DFT results

When ZnBa2S3 (Pnma, No. 62) is calculated with hybrid DFT (HSE06), the computed band-gap energy is 3.03 eV. Experiment gives it a band gap of 3.18 eV (powder, optical absorption spectrum). We ran DFT (r2SCAN) on K3SbBr2F6 (C2/m, No. 12) and found that its density of states effective mass for electrons is 1.1 m_e, its effective DOS Nc (T = 300 K) is 2.8e+19 per cm³, its E_CB2 − E_CB1 is 2.26 eV, its effective mass (holes) is 4.6 m_e, its m*_DOS,h is 6.1 m_e and its effective density of states at the valence band edge at 300 K is 3.8e+20 per cm³. When the (110) face of nickel selenate (Cmcm, No. 63) (O termination above Se and 2 O) is calculated with r2SCAN+U, the filled surface-state level above Ev is 0.83 eV and the isotropic surface stress f (tensile positive) is 0.6 N/m. We ran r2SCAN+rVV10 on a random mixed crystal of CdSe0.977O0.023 (P63mc, No. 186) and found that its ⟨dNN(Cd–Se)⟩ is 2.64 Å and its ⟨dNN(Cd–O)⟩ is 2.24 Å. We ran perturbation theory (r2SCAN) on rock-salt strontium polonide and found that its optical dielectric constant (AMSET input) is 6.1. When UPaCaS6 (P-31c, No. 163) is calculated with r2SCAN+rVV10, the Bader volume averaged over Ca sites is 14.5 Å³, the Bader volume averaged over Pa sites is 18.7 Å³, the Bader volume averaged over U sites is 18.3 Å³ and the Bader volume averaged over S sites is 31.4 Å³. When LaSrO4 (Cm, No. 8) (+0.75% biaxial strain in the (100) plane) is calculated with DFT (r2SCAN), the lowest ω_opt(Γ) (< 0 if imaginary) is 98.12 cm^-1. We ran r2SCAN+U on V2OF5 (P1, No. 1) and found that its hole mass mh at 15° off the b-axis is 7.0 m_e and its m* of holes at 15° from the normal to (100) is 15 m_e. When Al3Ag13 (Amm2, No. 38) is calculated with DFT (r2SCAN), the computed band-gap energy is 0.00 eV. When Pd3TlH (Pm-3m) is calculated with DFT (r2SCAN), the max. phonon frequency is 455 cm^-1, the arithmetic mean of the phonon frequencies is 172 cm^-1, the first-moment Debye temperature is 331 K, the maximum phonon gap width Δω_max is 161 cm^-1, the energy of zero-point lattice vibrations is 32.1 meV/atom and the mass-specific isochoric heat capacity at 298 K is 0.220 J g⁻¹ K⁻¹. When Ni on Ga's site in CaGa2S4 (Fddd) (site 32h at 0.12 0.26 0.75, in the growth that favours it most) is calculated with r2SCAN with HSE06 band edges, the E_form (EF at midgap) is 0.65 eV. When TaLa3S7 (Cmcm, No. 63) (+2% biaxial strain in the (001) plane) is calculated with M06-2X, the computed lowest direct band-gap energy E_dir is 4.424 eV. We ran DFT (r2SCAN) on Zn2Pd2Ba (Fddd, No. 70) (remark: metallic, and in good metals electrons carry most of the heat) and found that its B/G is 4.89, its compressional wave velocity is 2.95 km/s, its shear wave velocity is 1.18 km/s, its average sound speed v_avg is 1.34 km/s, its ΘD is 141 K and its minimal lattice thermal conductivity (k_min) is 0.37 W/m·K. When Pt8Ca2P (Amm2, No. 38) is calculated with DFT (r2SCAN), the ε1 at 633 nm is -7.7 and the ε″(633 nm) is 24. When PbLa2F8 (C2/m) is calculated with DFT (r2SCAN), the electron effective mass me* along the b direction is 7.9 m_e, the electron effective mass me* at 3° from a is 15 m_e and the electron effective mass me* at 3° from the (001) normal is 32 m_e. We ran r2SCAN+rVV10 on ZnCeRbTe3 (Cmcm, No. 63) and found that its Zn quadrupolar coupling magnitude is 9.61 MHz and its highest pure quadrupole resonance frequency of zinc is 2.81 MHz. We ran DFT (r2SCAN) on VNb3Ta (C2/m, No. 12) and found that its resistivity–mean free path product along the worst axis is 12.2 ×10⁻¹⁶ Ω m². We ran r2SCAN+rVV10 on AsTe (Fm-3m, No. 225) and found that its Te 5p PDOS per atom integrated over occupied states is 3.9 and its occupied Te 5p band centre relative to EF is -3.74 eV. We ran DFT (PBEsol) on SnOsMn2 (F-43m, No. 216) (remark: doubtful) and found that its heat of formation is 0.18 eV atom⁻¹. When Pt3Ag5 (C2/m) is calculated with DFT (r2SCAN), the mean interband ε″ (800–2500 nm) is 46. We ran HSE06@PBE on mercuric bromide (Cmc21, No. 36) and found that its computed lowest direct band-gap energy E_dir is 3.340 eV. As measured, it has a band gap of 3.5 eV. We ran hybrid DFT (HSE06) on Ti on Ta's site in amorphous Ta2O5 (mean over sites) (remark: this method failed its lab check; a learned potential made the glass) and found that its (−/0) defect level above the top of the valence band is 1.02 eV, its (−/0) defect level below the bottom of the conduction band is 3.86 eV, its (2−/−) defect level above the top of the valence band is 4.60 eV and its (2−/−) defect level below the bottom of the conduction band is 0.28 eV. When TbAsO4 (100) [I41/amd] deposited on CdSe (10-10) [P63mc] is calculated with r2SCAN+rVV10, the ideal work of separation is 0.37 J m⁻², the shortest film–substrate distance is 2.37 Å and the interface dipole potential step ΔV is -0.76 eV. When TbHg (111) [Pm-3m] deposited on Ca5P3O12F (0001) [P63/m] is calculated with r2SCAN+rVV10 (remark: this method failed a lab check: work of separation), the ideal work of separation is 1.24 J m⁻².